With HSE06, we obtain for AlInBaF6 (space group No. 156) a calculated least direct gap of 5.42 eV and a calculated band gap with spin-orbit coupling of 5.08 eV. Calculations on GaZn2CuTe4 (space group No. 121) with HSE06 yield a calculated least direct gap of 1.77 eV and a calculated band gap with spin-orbit coupling of 1.51 eV. Calculations on Rb2SnP2 (space group Ibam) with HSE06 yield a calculated least direct gap of 2.37 eV, a calculated band gap with spin-orbit coupling of 2.08 eV and a calculated least direct gap with spin-orbit coupling of 2.37 eV. With HSE06, we obtain for C4H4O4 (space group No. 14) a calculated least direct gap of 4.52 eV and a calculated band gap with spin-orbit coupling of 4.45 eV. With HSE06, we obtain for CuICl (space group No. 2) a calculated least direct gap of 1.81 eV and a calculated band gap with spin-orbit coupling of 1.60 eV. With HSE06, we obtain for C7H5NdO7S (space group No. 2) (remark: 4f levels left out) a calculated least direct gap of 4.41 eV. Calculations on BiSCl (space group No. 62) with HSE06 yield a calculated least direct gap of 2.62 eV, a calculated band gap with spin-orbit coupling of 1.84 eV and a calculated least direct gap with spin-orbit coupling of 1.84 eV. In the lab, BiSCl (Pnma) shows a band gap of 1.89 eV (experimental value quoted from Springer Materials). Calculations on Na3LiMn2O6 (space group C2/m) with HSE06 yield a calculated least direct gap of 3.79 eV. With HSE06, we obtain for orthorhombic InYO3 a calculated least direct gap of 4.34 eV. Calculations on PbP2N4 (space group No. 173) with HSE06 yield a calculated least direct gap of 4.18 eV. Calculations on Zn3V2O18P4 (space group No. 42) with HSE06 yield a calculated least direct gap of 3.15 eV and a calculated band gap with spin-orbit coupling of 3.10 eV. With HSE06, we obtain for GaInZnO4 (space group No. 160) a calculated least direct gap of 3.02 eV and a calculated band gap with spin-orbit coupling of 3.00 eV. In experiments on GaInZnO4 (R-3m), the band gap is 3.5 eV (single crystal). With HSE06, we obtain for InCdNaBr6 (space group No. 149) a calculated least direct gap of 3.59 eV, a calculated band gap with spin-orbit coupling of 3.41 eV and a calculated least direct gap with spin-orbit coupling of 3.47 eV. Calculations on RaGe6N8 (space group No. 44) with r²SCAN yield a calculated least direct gap of 3.75 eV. Calculations on C14H14N2S3 (space group No. 2) with HSE06 yield a calculated least direct gap of 2.92 eV and a calculated band gap with spin-orbit coupling of 2.85 eV. Calculations on Er2P3N7 (space group No. 113) with HSE06 (remark: 4f levels left out) yield a calculated least direct gap of 5.27 eV. With HSE06, we obtain for Tl2InPaS4 (space group P2/m) a calculated least direct gap of 0.95 eV, a calculated band gap with spin-orbit coupling of 0.37 eV and a calculated least direct gap with spin-orbit coupling of 0.69 eV. Calculations on CoSnF4 (space group P-1) with r2SCAN+U yield a calculated least direct gap of 3.59 eV and a calculated band gap with spin-orbit coupling of 3.58 eV. Calculations on Ba6SbP3 (space group No. 11) with HSE06 yield a calculated least direct gap of 1.09 eV, a calculated band gap with spin-orbit coupling of 1.05 eV and a calculated least direct gap with spin-orbit coupling of 1.05 eV. Calculations on FeTl2Cl3F (space group No. 71) with r2SCAN+U+rVV10 yield a calculated least direct gap of 2.36 eV and a calculated band gap with spin-orbit coupling of 2.09 eV. With HSE06, we obtain for Li6NI2F (space group No. 59) a calculated least direct gap of 3.30 eV, a calculated band gap with spin-orbit coupling of 3.16 eV and a calculated least direct gap with spin-orbit coupling of 3.25 eV. Calculations on TbRbO2 (space group No. 166) with HSE06 (remark: 4f levels left out) yield a calculated least direct gap of 5.21 eV. Calculations on CuCsS6 (space group No. 2) with PBE (remark: it relaxed far from the starting structure) yield a calculated least direct gap of 1.29 eV. When CuCsS6 (P-1) is measured, the band gap is 2.2 eV. Calculations on Mo3Rb2CsF12 (space group No. 166) with HSE06 yield a calculated least direct gap of 3.85 eV.